formula, space group, case, measured, functional, result
Zn3STe2, I-4m2, -, -, PET-OMAD-S (machine-learned potential), lowest q = 0 optical phonon frequency ν_opt (minus sign if imaginary) 50.38 1/cm; mean coefficient of linear thermal expansion at T = 300 K 9.978 10⁻⁶/K; macroscopic Grüneisen parameter at 300 K 1.048; constant-pressure heat capacity at 300 K 143.28 J/(mol K); entropy at 298.15 K 224.28 J/(mol K)
Ti3AlB, Pm-3m, -, -, DFT-PBEsol, lowest q = 0 optical phonon frequency ν_opt (minus sign if imaginary) 198.0 1/cm; mean coefficient of linear thermal expansion at T = 300 K 6.390 10⁻⁶/K; macroscopic Grüneisen parameter at 300 K 1.148; constant-pressure heat capacity at 300 K 105.10 J/(mol K); entropy at 298.15 K 115.50 J/(mol K)
HfPtSi, F-43m, -, -, PET-OMAD-S (machine-learned potential), lowest q = 0 optical phonon frequency ν_opt (minus sign if imaginary) 181.2 1/cm; mean coefficient of linear thermal expansion at T = 300 K 7.491 10⁻⁶/K; macroscopic Grüneisen parameter at 300 K 1.749; constant-pressure heat capacity at 300 K 70.08 J/(mol K); entropy at 298.15 K 95.76 J/(mol K)
Si2N2O, Cmc21, -, "linear thermal expansion coefficient = 4.3 10⁻⁶/K (ceramic, 298 to 1273 K), standard entropy = 45.35 J/(mol K) (sinoite, 298.15 K)", DFT-PBEsol, lowest q = 0 optical phonon frequency ν_opt (minus sign if imaginary) 175.5 1/cm; mean coefficient of linear thermal expansion at T = 300 K 1.408 10⁻⁶/K; macroscopic Grüneisen parameter at 300 K 0.278; constant-pressure heat capacity at 300 K 69.65 J/(mol K); entropy at 298.15 K 53.95 J/(mol K)
cubic Laves phase SrPd2, -, -, -, DFT-PBEsol, lowest q = 0 optical phonon frequency ν_opt (minus sign if imaginary) 80.92 1/cm; mean coefficient of linear thermal expansion at T = 300 K 12.62 10⁻⁶/K; macroscopic Grüneisen parameter at 300 K 1.782; constant-pressure heat capacity at 300 K 75.00 J/(mol K); entropy at 298.15 K 120.84 J/(mol K)
AlB2-type vanadium diboride (VB2), P6/mmm, -, "linear thermal expansion coefficient = 7.6 10⁻⁶/K, linear thermal expansion coefficient = 4.7 10⁻⁶/K (in the basal plane, 300 K, high-temperature X-ray powder diffraction), linear thermal expansion coefficient = 7.5 10⁻⁶/K (AlB2 type), heat capacity = 46.98 J/(mol K) (AlB2 type)", DFT-PBEsol, lowest q = 0 optical phonon frequency ν_opt (minus sign if imaginary) 486.7 1/cm; mean coefficient of linear thermal expansion at T = 300 K 5.379 10⁻⁶/K; CTE perpendicular to c at 300 K 3.429 10⁻⁶/K; c-axis coefficient of thermal expansion (CTE) at 300 K 9.278 10⁻⁶/K; macroscopic Grüneisen parameter at 300 K 1.466; constant-pressure heat capacity at 300 K 45.57 J/(mol K)
NiAl2, P-3m1, -, -, DFT-PBEsol, lowest q = 0 optical phonon frequency ν_opt (minus sign if imaginary) 171.0 1/cm; mean coefficient of linear thermal expansion at T = 300 K 13.65 10⁻⁶/K; CTE perpendicular to c at 300 K 16.29 10⁻⁶/K; c-axis coefficient of thermal expansion (CTE) at 300 K 8.357 10⁻⁶/K; macroscopic Grüneisen parameter at 300 K 1.774; constant-pressure heat capacity at 300 K 69.15 J/(mol K)
BNO4, I-4, -, -, PET-OMAD-S (machine-learned potential), lowest q = 0 optical phonon frequency ν_opt (minus sign if imaginary) 294.2 1/cm; mean coefficient of linear thermal expansion at T = 300 K 6.189 10⁻⁶/K; macroscopic Grüneisen parameter at 300 K 0.839; constant-pressure heat capacity at 300 K 75.66 J/(mol K); entropy at 298.15 K 50.184 J/(mol K)
AlB2-type niobium diboride (NbB2), P6/mmm, at 8 GPa, "NbB2 (P6/mmm) at ambient pressure: linear thermal expansion coefficient = 8 10⁻⁶/K, linear thermal expansion coefficient = 5.51 10⁻⁶/K (polycrystal, in the basal plane, 298 to 1023 K, high-temperature X-ray diffraction), linear thermal expansion coefficient = 8.4 10⁻⁶/K (along c); NbB2 (hexagonal, P6/mmm) at ambient pressure: heat capacity = 48 J/(mol K)", PET-OMAD-S (machine-learned potential), lowest q = 0 optical phonon frequency ν_opt (minus sign if imaginary) 423.4 1/cm; mean coefficient of linear thermal expansion at T = 300 K 6.906 10⁻⁶/K; CTE perpendicular to c at 300 K 2.785 10⁻⁶/K; c-axis coefficient of thermal expansion (CTE) at 300 K 15.15 10⁻⁶/K; macroscopic Grüneisen parameter at 300 K 1.754; constant-pressure heat capacity at 300 K 49.08 J/(mol K)
SnSi7, R3m, -, -, DFT-PBEsol, lowest q = 0 optical phonon frequency ν_opt (minus sign if imaginary) 59.24 1/cm; mean coefficient of linear thermal expansion at T = 300 K 2.857 10⁻⁶/K; macroscopic Grüneisen parameter at 300 K 0.443; constant-pressure heat capacity at 300 K 165.84 J/(mol K); entropy at 298.15 K 179.12 J/(mol K)
antifluorite Li2S, Fm-3m, at 10 GPa, "Li2S (C1, Fm-3m) at ambient pressure: standard entropy = 62.76 J/(mol K) (298.15 K)", DFT-PBE, lowest q = 0 optical phonon frequency ν_opt (minus sign if imaginary) 428.3 1/cm; mean coefficient of linear thermal expansion at T = 300 K 10.96 10⁻⁶/K; macroscopic Grüneisen parameter at 300 K 1.036; constant-pressure heat capacity at 300 K 58.20 J/(mol K); entropy at 298.15 K 48.93 J/(mol K)